DFT results

HSE gives Ag4TeS5 (space group Cm, no. 8) a calculated minimum direct band gap of 1.33 eV.

r²SCAN predicts that LaLu3S6 (space group P21/m) has an elastic modulus c44 of 43.5 GPa, an elastic modulus c55 of 39.3 GPa, an elastic modulus c66 of 31.3 GPa, an elastic modulus c15 of 2.0 GPa, an elastic modulus c25 of -0.5 GPa and an elastic modulus c35 of -10.6 GPa.

r²SCAN predicts that pentaniobium trisilicide (Nb5Si3) (space group I4/mcm, no. 140) (at 600 K) (remark: metallic, and in good metals electrons carry most of the heat; by r2SCAN, their part is 29 W/(m K) at 300 K; the lattice part leaves out scattering by electrons, so may be too high) has an intragrain lattice thermal conductivity along a for a grain size of 100 nm of 4.3 W m⁻¹ K⁻¹, a phonon thermal conductivity in the b direction inside one 100 nm grain of 4.3 W m⁻¹ K⁻¹ and a lattice thermal conductivity along the c axis within a single 100 nm grain of 4.7 W m⁻¹ K⁻¹.

GGA-PBEsol gives AgPdAl2 (space group Fm-3m) (remark: doubtful) an average Fermi velocity of 12.62 10⁵ m/s.

r2SCAN+rVV10, from the Fermi surface gives YZr3S6 (space group C2/m) an average plasma frequency of 3.99 eV.

r2SCAN+rVV10 with HSE06 band edges predicts that monolayer MoSe2 on Mo(111) (remark: this method failed a lab check: a barrier's change between two contacts, against spectra) has a φ_Bn of 0.756 eV and a φ_Bp of 1.05 eV.

In experiments on Ni2HfAl (Fm-3m), the formation enthalpy is -232.8 kJ/mol (high-temperature direct synthesis calorimetry). r2SCAN, corrected for spin-orbit coupling predicts that L21 Ni2HfAl has a formation energy from the elements of -0.6 eV per atom.

r²SCAN predicts that Nb6GaC4 (space group Cmcm) has an EFG tensor eigenvalue V_zz for Ga of -1.44 ×10²¹ V/m², a gallium electric field gradient (EFG) asymmetry parameter of 0.45, an absolute value of the nuclear quadrupole coupling constant of gallium of 5.96 MHz and a highest nuclear quadrupole resonance frequency of gallium of 3.08 MHz.

revTPSS predicts that Hg4SSe2Te (space group P4/mmm, no. 123) has a volume of 24 Å3/atom.

MS-PBEl gives EuAg2GeSi (space group I4mm, no. 107) a formation energy from the elements of -0.4 eV per atom.

r2SCAN with HSE06 band edges predicts that a native Al interstitial (Al_i) in mullite-type Bi2Al4O9 (remark: further charges may be stable) has a N_unpaired (q = +3) of 0.00, a N_unpaired (q = +2) of 1 and a N_unpaired (q = +1) of 0.00.

r²SCAN gives a LiSrP(10-10) slab (space group P6_3/mmc, no. 194) (top layer Li (out of LiP), then P (out of LiP) and 2 Sr) a mean of the two principal surface stresses (tension positive) of 1.2 N/m.

r2SCAN+D3(BJ) predicts that GeGaAsS (space group P3m1, no. 156) has a cell parameter a of 3.699 angstrom, a cell length c of 7.753 angstrom, a mass per unit volume of 4.507 g cm⁻³ and an average nearest-neighbour interatomic distance of 2.389 angstrom.

Experiment gives Pb2CoTeO6 (monoclinic ordered double perovskite, P21/c) an ordered moment of 2.43 μB (for Co, 5 K, neutron powder diffraction). HSE gives Pb2CoTeO6 (space group P-1, no. 2) a largest magnitude of the magnetisation integrated over one Co-centred atomic sphere of 2.64 μB.

r2SCAN+rVV10 and r2SCAN gives gallaborane (GaH2(BH4)) (space group C2/c, no. 15) a strongest IR peak position of 2185 cm⁻¹, an integrated IR intensity (strongest peak) of 667 km/mol, a combined IR intensity of all vibrational modes of 3824 km/mol and a highest LO frequency of the IR-active modes of 2531 cm⁻¹.

r²SCAN gives BiScIn2O6 (space group R3, no. 146) a highest LO frequency of the IR-active modes of 604 cm⁻¹.